First-principles data

1. CsLaSeTe (R3m): MS-B86bl formation energy per atom -1.69 eV per atom
2. BaNb8O14 (Pbam), neutral O vacancy, site 4h at 0.23 0.68 0.5, O-rich: DFT-r2SCAN ΔEf without atomic relaxation 5.35 eV, total magnetic moment change ΔM 0.0 Bohr magnetons
3. La2Sn2O7 (Fd-3m): DFT-r2SCAN formation energy relative to the convex hull 0.0 meV/atom, atomisation energy per atom 5.93 eV per atom, ρ_calc 6.75 g/cc, energy of formation including the spin-orbit interaction -2.809 eV per atom; vs measured: formation enthalpy = -3091 kJ/mol (drop solution calorimetry with the oxides' enthalpies)
4. orthorhombic ordered Sr0.5Ca0.5Sn (Pmc2_1, orthorhombic): DFT-r2SCAN ρλ along the worst axis 59.4 ×10⁻¹⁶ Ω m²
5. monoclinic C5H6BiCl4N (Cc, monoclinic), CB electrons: r²SCAN+SOC thermoelectric power (TEP) at 300 K with doping of 1e+18 per cubic centimetre -600 uV/K, thermoelectric power (TEP) at 300 K with doping of 1e+19 per cubic centimetre -403 uV/K, thermoelectric power (TEP) at 300 K with doping of 1e+20 per cubic centimetre -215 uV/K, thermoelectric power (TEP) at 300 K with doping of 1e+21 per cubic centimetre -55 uV/K
6. Ho5ErN6 (C2/m): r²SCAN shifted to the HSE06 gap static index of refraction (electronic only) 3.02, high-frequency dielectric constant ε∞ 9.12, n at 589 nm 2.97, long-wavelength birefringence 0.000, birefringence at a wavelength of 589 nm 0.008, direct optical absorption onset E_onset at 1 μm⁻¹ 1.38 eV
7. trigonal Br4Cl3Nb3S (P3m1, trigonal): r²SCAN+rVV10 in-plane (ab) hole effective mass 7.7 m_0, hole mass parallel to the c-axis 11 m_0
8. orthorhombic CuO5Se (P2_12_12_1, orthorhombic): DFT-r2SCAN elastic shear modulus 8.3 GPa, elastic modulus 21.1 GPa, Poisson coefficient 0.28, ρ_calc 3.63 g/cc, bulk modulus 14.9 GPa, universal anisotropy 4.5
9. Fe(110) on SnO2(110) (rutile structure): r²SCAN+rVV10 with HSE06 band edges electron injection barrier -0.352 eV
10. F-43m InAs(110) on P63/mmc BaAgP(10-10), fit 2: r²SCAN+rVV10 work of interfacial separation 0.843 J/m², minimum distance across the interface d_min 2.60 Å, interface dipole barrier 0.712 eV
11. tetragonal LaPd2Sb2 (P4/nmm, tetragonal): DFT-r2SCAN interband ε2 at 0.5 eV 63, interband ε2 at 0.75 eV 46, interband ε2 at 1 eV 27, interband ε2 at 1.25 eV 15, interband ε2 at 1.5 eV 13, interband ε2 at 2 eV 16
12. rhombohedral BFSe (R3m, rhombohedral): r²SCAN+rVV10 electron band mass 0.38 m_0
13. cubic MoRhTaTi (F-43m, cubic): DFT-r2SCAN interband ε2 at 0.5 eV 27, interband ε2 at 0.75 eV 42, interband ε2 at 1 eV 46, interband ε2 at 1.25 eV 38, interband ε2 at 1.5 eV 43, interband ε2 at 2 eV 33
14. rhombohedral AlCdSbTe (R3m, rhombohedral), Pm substitutional on Cd: DFT-HSE06 (remark: further charges may be stable; 4f levels left out) transition level ε(+1/−1) measured from the VBM 1.73 eV, transition level ε(+1/−1) measured down from the CBM 0.04 eV
15. gamma-Ni2O4Si: HSE06, on the structure from r²SCAN+U, of the electrons alone, at long wavelengths real part of the refractive index 1.950, refractive index anisotropy (Δn) 0.000; vs measured: Ni2O4Si (orthorhombic, Pnma): refractive index = 1.987 (at 589 nm, middle principal value)
16. monoclinic InNa2NpSe4 (P2/m, monoclinic): r²SCAN+rVV10 ρλ along the worst axis 461 ×10⁻¹⁶ Ω m², charge-current spin polarization Pj 43 %
17. MgPd7Si2 (I4/mmm): DFT-r2SCAN elastic shear modulus 57 GPa, elastic modulus 152 GPa
18. rhombohedral C3Sn2Ti5 (R-3m, rhombohedral): DFT-r2SCAN bulk modulus B0 161 GPa
19. TiMnRhSn (F-43m): DFT-r2SCAN unit-cell edge length a 6.173 Å, ρ_calc 9.160 g/cc, mean nearest-neighbour (NN) spacing 2.673 Å, mean interatomic distance between rhodium and its 8 nearest neighbouring atoms 2.673 Å
20. CsYZnSe3 (Cmcm), electrons: r²SCAN+SOC thermoelectric power (TEP) at 900 K with doping of 1e+18 per cubic centimetre -651 uV/K, thermoelectric power (TEP) at 900 K with doping of 1e+19 per cubic centimetre -453 uV/K, thermoelectric power (TEP) at 900 K with doping of 1e+20 per cubic centimetre -259 uV/K, thermoelectric power (TEP) at 900 K with doping of 1e+21 per cubic centimetre -97 uV/K
21. delafossite CuO2Sc (R-3m, rhombohedral): r²SCAN+U static relative permittivity 11.9
22. K2SeI2Br4 (I4/m): r²SCAN+rVV10 absolute value of the nuclear quadrupole coupling constant of bromine 354 MHz, highest ν_NQR(Br) 177 MHz
23. monoclinic Ge2NiPtTi2 (Pm, monoclinic): DFT-HSE06 computed direct band gap 1.00 eV, bandgap calculated with spin–orbit coupling (SOC) 0.69 eV, computed direct band gap with SOC 0.92 eV
24. Pm-3m Ni3Si(111) on P4/nmm AgLaOS(102): r²SCAN+rVV10 minimum distance across the interface d_min 1.90 Å, interface dipole barrier 1.50 eV